Calculated properties

Compound; Space group; Method; Result; experiment
Ag2Al2Te3S; C2; GW (G0W0@r²SCAN); "calculated smallest direct band-gap energy Eg,dir 2.44 eV; renormalisation factor Z at the valence-band maximum 0.78; quasiparticle residue at the bottom of the conduction band 0.80; calculated fundamental gap including spin–orbit effects 2.34 eV; calculated lowest direct bandgap including spin-orbit interaction 2.34 eV"; -
PbCd2TiO6; R3; HSE; calculated smallest direct band-gap energy Eg,dir 2.61 eV; -
CsScSe2; P6_3/mmc; HSE; "calculated smallest direct band-gap energy Eg,dir 3.03 eV; calculated fundamental gap including spin–orbit effects 2.13 eV; crystal density 4.78 g/cm³; E_compound − E_competing phases -5 meV/atom"; -
HgRuF5; C2/c; HSE; calculated smallest direct band-gap energy Eg,dir 1.70 eV; -
Ca4MnTe5; I-4; HSE; "calculated smallest direct band-gap energy Eg,dir 3.43 eV; calculated fundamental gap including spin–orbit effects 3.19 eV"; -
MnScO3; P2_1/c; HSE; calculated smallest direct band-gap energy Eg,dir 2.50 eV; -
Be2PoTe; P-4m2; HSE06+D3; "calculated smallest direct band-gap energy Eg,dir 2.22 eV; calculated fundamental gap including spin–orbit effects 1.26 eV; crystal density 6.58 g/cm³"; -
AuGeP; R3m; HSE; "calculated smallest direct band-gap energy Eg,dir 1.90 eV; calculated fundamental gap including spin–orbit effects 1.17 eV; calculated lowest direct bandgap including spin-orbit interaction 1.71 eV"; -
half-Heusler lithium zinc nitride; -; r²SCANh; calculated smallest direct band-gap energy Eg,dir 1.78 eV; band gap 1.98 eV (photoacoustic spectroscopy)
PbSe3; P2_1/m; GW (G0W0@HSE06); "calculated smallest direct band-gap energy Eg,dir 0.70 eV; renormalisation factor Z at the valence-band maximum 0.76; quasiparticle residue at the bottom of the conduction band 0.75"; -
RbPbIO6; P312; HSE; "calculated smallest direct band-gap energy Eg,dir 3.27 eV; calculated fundamental gap including spin–orbit effects 3.20 eV; crystal density 5.28 g/cm³; E_compound − E_competing phases 30 meV/atom"; -
Lu3BiSn4O14; R-3m; HSE; "calculated smallest direct band-gap energy Eg,dir 4.72 eV; calculated fundamental gap including spin–orbit effects 4.37 eV; calculated lowest direct bandgap including spin-orbit interaction 4.63 eV"; -
TlAgMnBr6; P312; HSE; calculated smallest direct band-gap energy Eg,dir 0.46 eV; -
La2VO5; Pnma; HSE; "calculated smallest direct band-gap energy Eg,dir 3.07 eV; crystal density 5.55 g/cm³; E_compound − E_competing phases -5 meV/atom"; -
K5OI2Br; Immm; HSE; "calculated smallest direct band-gap energy Eg,dir 2.63 eV; calculated fundamental gap including spin–orbit effects 2.63 eV; calculated lowest direct bandgap including spin-orbit interaction 2.63 eV"; -
Mn2Ti3S8; C2/m; r²SCAN; calculated smallest direct band-gap energy Eg,dir 0.13 eV; -
K2Cu4O3; I-4m2; HSEsol; "calculated smallest direct band-gap energy Eg,dir 2.65 eV; crystal density 3.94 g/cm³; E_compound − E_competing phases 49 meV/atom"; -
KOsCl6; C2/c; HSE; calculated smallest direct band-gap energy Eg,dir 2.21 eV; -
CsNiRhBr6; P312; HSE; calculated smallest direct band-gap energy Eg,dir 3.13 eV; -
KInSe2; I4/mcm; HSE; "calculated smallest direct band-gap energy Eg,dir 2.69 eV; calculated fundamental gap including spin–orbit effects 2.55 eV"; KInSe2 (C2/c): optical gap 2.71 eV (at an unstated temperature, from a Tauc plot of absorption, on a film), band gap 2.71 eV (film, UV/visible spectroscopy)
Rb8Br5Cl3; R-3m; HSE; "calculated smallest direct band-gap energy Eg,dir 5.66 eV; calculated fundamental gap including spin–orbit effects 5.50 eV; calculated lowest direct bandgap including spin-orbit interaction 5.50 eV"; -
Na3Y3NpS8; R-3m; r²SCAN; "calculated smallest direct band-gap energy Eg,dir 1.62 eV; calculated fundamental gap including spin–orbit effects 1.34 eV"; -
Ca6N3HCl2; P-3m1; r²SCAN; calculated smallest direct band-gap energy Eg,dir 2.62 eV; -
ScIn3S6; R3; HSE; calculated smallest direct band-gap energy Eg,dir 2.51 eV; -
La2ZrO5; Pnma; HSE; "calculated smallest direct band-gap energy Eg,dir 5.61 eV; calculated fundamental gap including spin–orbit effects 5.54 eV"; -
BaGa2Sb2; Pnma; HSE; calculated smallest direct band-gap energy Eg,dir 0.51 eV; band gap 0.35 eV (orthorhombic, approximate)
CoW(PO4)2; P2_1/m; HSE; calculated smallest direct band-gap energy Eg,dir 1.84 eV; -
C9H12N4S2; Fdd2; r²SCAN+rVV10; calculated smallest direct band-gap energy Eg,dir 3.46 eV; -
C18H15Cl3PSb; P-1; r²SCAN+rVV10; "calculated smallest direct band-gap energy Eg,dir 3.14 eV; calculated fundamental gap including spin–orbit effects 3.03 eV"; -
CuTi2O5; C2/c; r²SCAN+U; calculated smallest direct band-gap energy Eg,dir 2.01 eV; -
MnNbF6; P-1; HSE; calculated smallest direct band-gap energy Eg,dir 2.42 eV; -
ferroelectric CDA; -; HSE; "calculated smallest direct band-gap energy Eg,dir 6.06 eV; calculated fundamental gap including spin–orbit effects 6.06 eV"; -